crystal & space group & functional & volume [Å³/atom] & experiment \\
\hline
trigonal B3As2Bi & P3m1, No. 156 & SevenNet-l3i5 (machine-learned potential) & 16 & - \\
tetragonal rubidium gallium fluoride (Rb2GaF7) & P4/mmm, No. 123 & HSE06 & 18 & - \\
rhombohedral sodium titanium disulfide & R-3m, No. 166 & PET-OMAD-S (machine-learned potential) & 18 & volume = 17.87 Å³/atom (diffraction) \\
orthorhombic intermetallic AgTaW2 & Cmm2, No. 35 & PBEsol & 16 & - \\